Cs2AgBiCl6 double perovskite (Fm-3m): theory against experiment

Band gap. Calculations give 2.52 eV with LAK, 3.54 eV with PBE0, 1.71 eV with rev-vdW-DF2, 3.52 eV with GW (G₀W₀@r2SCAN), 1.94 eV with SCAN+rVV10, 2.82 eV with HSE06, 1.49 eV with LDA, 1.71 eV with AM05, 3.77 eV with GW (G₀W₀@HSE06), 2.18 eV with r2SCAN+D4, 1.74 eV with r2SCAN+SOC, 2.91 eV with mTASK, on the r2SCAN+rVV10 structure, 1.59 eV with PBEsol and 2.20 eV with r2SCAN. Measurements give 2.77 eV (elpasolite (double perovskite), powder, indirect), 2.8 eV (indirect) and 2.5 eV (optical gap, from a Tauc plot for an indirect gap, at an unstated temperature, by diffuse reflectance, on a single crystal).

C12. Calculations give 24.4 GPa with LDA, 19.7 GPa with HSEsol, 19 GPa with r2SCAN, 17.9 GPa with PBE0, 16.2 GPa with BLYP, 19.7 GPa with optB88-vdW, 20.84 GPa with PBEsol, 16.9 GPa with B3LYP, 19.2 GPa with rev-vdW-DF2, 18 GPa with HSE06, 17.9 GPa with PBE, 15.2 GPa with RPBE, 19.9 GPa with vdW-DF3-opt2 and 19.4 GPa with LAK. In the lab it is 21.2 GPa (single crystal, 293 K, Brillouin light scattering).

Lattice constant a. Calculations give 10.67 Å with PBEsol, 10.75 Å with r2SCAN+D3, 10.95 Å with PBE, 10.81 Å with r2SCANh, 11.1 Å with B3LYP, 10.8 Å with optB88-vdW, 10.87 Å with revPBE+D3, 10.49 Å with LDA, 10.77 Å with r2SCAN+D4, 10.89 Å with HSE06, 11.28 Å with RPBE, 10.72 Å with vdW-DF-cx, 11.2 Å with BLYP and 10.81 Å with r2SCAN. Experiment gives 10.793 Å (293 K, diffraction).

Volume. Calculations give 30.68 Å³/atom with SCAN+rVV10, 32.33 Å³/atom with HSE06, 30.83 Å³/atom with vdW-DF-C09, 32.36 Å³/atom with PBE0, 35.1 Å³/atom with BLYP, 28.81 Å³/atom with LDA, 31.62 Å³/atom with r2SCAN, 32.12 Å³/atom with revPBE+D3, 32.79 Å³/atom with PBE, 32.29 Å³/atom with LAK, 31.59 Å³/atom with r2SCAN+SOC, 31.16 Å³/atom with SCAN, 30.71 Å³/atom with HSE06+D3 and 30.4 Å³/atom with PBEsol. Experiment gives 31.43 Å³/atom (293 K, diffraction).

C44. Calculations give 8.08 GPa with PBEsol, 7.8 GPa with PBE0, 7.8 GPa with HSE06, 7.1 GPa with revPBE, 7.5 GPa with PBE, 8.5 GPa with LDA, 7.6 GPa with rVV10, 8.6 GPa with r2SCAN0, 8 GPa with AM05, 8.6 GPa with optB86b-vdW, 7.2 GPa with vdW-DF2, 9 GPa with r2SCAN+D4, 8.7 GPa with r2SCAN and 8.2 GPa with HSEsol. Measurements give 8.55 GPa (single crystal, 293 K, Brillouin light scattering) and 8.6 GPa (give or take 1, at 293 K, by Brillouin light scattering, on a single crystal).

Highest zone-center phonon (calculated without LO-TO splitting). Calculations give 255.2 cm⁻¹ with PBE, 271.8 cm⁻¹ with HSE06, 275.4 cm⁻¹ with r2SCAN, 273.8 cm⁻¹ with PBEsol, 269.5 cm⁻¹ with optB88-vdW, 286 cm⁻¹ with r2SCAN+rVV10, 281.8 cm⁻¹ with r2SCAN+D3(BJ)-ATM, 258.9 cm⁻¹ with MACE-MPA-0 (machine-learned potential), 270.6 cm⁻¹ with SevenNet-0+D3(BJ) (machine-learned potential) and 273.3 cm⁻¹ with WC. Experiment gives 280 cm⁻¹ (single crystal, Raman spectroscopy at 532 nm).

C11. Calculations give 48.7 GPa with vdW-DF-cx, 24.9 GPa with BLYP, 45.9 GPa with r2SCANh, 64.6 GPa with LDA, 37.1 GPa with PBE0, 33 GPa with PBE, 49.1 GPa with optB88-vdW, 49.5 GPa with LAK, 52.3 GPa with rVV10, 36.5 GPa with HSE06, 36.4 GPa with AM05, 49.4 GPa with r2SCAN+D4, 48.72 GPa with PBEsol and 45.6 GPa with r2SCAN. Measurements give 42.8 GPa (single crystal, 293 K, Brillouin light scattering).